Formula & Space group & System & Theory & Result & experimental value \\
\hline
TlHgO & C2/m, monoclinic & T = 300 K & r²SCAN+rVV10 & frequency below which heat is carried in 100 nm grains (50%) 39 cm-1; frequency below which heat is carried in 100 nm grains (90%) 92 cm-1 & - \\
Au$_3$NbSe$_4$ & P-43m, cubic & - & r²SCAN+rVV10 shifted to the HSE06 gap & refractive index at long wavelengths 2.88; electronic permittivity 8.32; refractive index at 589 nm 3.38; onset of direct absorption at 1 per μm 1.84 eV; theoretical onset above band gap 0.51 eV; onset of direct absorption at 10 per μm 2.48 eV & - \\
Nb$_2$NiSe$_5$ & Cmcm, orthorhombic & - & r²SCAN+rVV10 & quadrupole coupling size (Nb) 31.1 MHz; highest NQR line (Nb) 5.07 MHz & - \\
CsFeCl4 & Pnma & (001) surface, ending in Cl over Cl and CsCl2, from the bulk band edges & DFT-HSE06 & surface electron affinity 4.8 eV & - \\
InCl$_2$F & Immm, orthorhombic & - & r²SCAN+rVV10 shifted to the HSE06 gap & refractive index at 589 nm (along a) 1.85; refractive index at 589 nm (along b) 1.66; refractive index at 589 nm (along c) 1.81 & - \\
HfRu5Al4 & P4/mmm & - & DFT-r2SCAN & mean interband ε2 from 800 to 2500 nm 15 & - \\
defect chalcopyrite CdGa$_2$Se$_4$ & - & - & r²SCAN+rVV10 & bulk modulus 41 GPa & bulk modulus 41.5 GPa (experimental value quoted from Grzechnik et al.) \\
zincblende BeTe & - & - & r²SCAN+rVV10 & formation energy -0.5 eV per atom & - \\
Rb$_2$YBiTe$_4$ & P2/m, monoclinic & - & r²SCAN+rVV10 shifted to the HSE06 gap & refractive index at long wavelengths 2.83; electronic permittivity 8.03; refractive index at 589 nm 3.41; birefringence at long wavelengths 0.292; birefringence at 589 nm 0.682; onset of direct absorption at 1 per μm 2.29 eV & - \\
C$_8$H$_{16}$Au$_2$N$_8$Ni & C2/m, monoclinic & - & r²SCAN+rVV10 & effective density of valence states at 300 K 5.9e+20 per cm³; distance to the next valence band of its spin 0.42 eV; distance to the valence top of the other spin 0.72 eV & - \\
Ca$_2$V$_2$O$_7$ & C2/m, monoclinic & mobile electrons & HSE06 + SOC & Seebeck coefficient at 600 K (doping 1e+18 per cm³) -769 μV/K; Seebeck coefficient at 600 K (doping 1e+19 per cm³) -570 μV/K; Seebeck coefficient at 600 K (doping 1e+20 per cm³) -373 μV/K; Seebeck coefficient at 600 K (doping 1e+21 per cm³) -184 μV/K & - \\
Ta$_4$Ga$_2$C & Pbam, orthorhombic & - & DFT-r2SCAN & unscreened plasma energy of free electrons 3.53 eV; least unscreened plasma energy over polarisations 2.08 eV; lowest plasmon 20.06 eV; sunlight absorbed by an opaque piece 47 %; daylight through a 10 nm film 23 %; width of hyperbolic range 0.00 eV & - \\
CsTlSnO3 & C2/c & - & DFT-r2SCAN & distance to the next valence band 0.00 eV & - \\
Cs$_2$AgNpI$_6$ & P-3m1, trigonal & - & r²SCAN+rVV10 shifted to the HSE06 gap & refractive index at long wavelengths 1.96; electronic permittivity 3.84; refractive index at 589 nm 2.02; birefringence at long wavelengths 0.020; birefringence at 589 nm 0.026; Abbe number 21 & - \\
Rb$_6$MnSe$_4$ & P6$_3$mc, hexagonal & - & r²SCAN+rVV10 & energy above hull 0.0 meV/atom; cohesive energy 3.04 eV/atom; density 3.71 g/cm³ & - \\
RhPt$_2$Au & R-3m, rhombohedral & - & DFT-r2SCAN & theoretical band gap 0.0 eV & - \\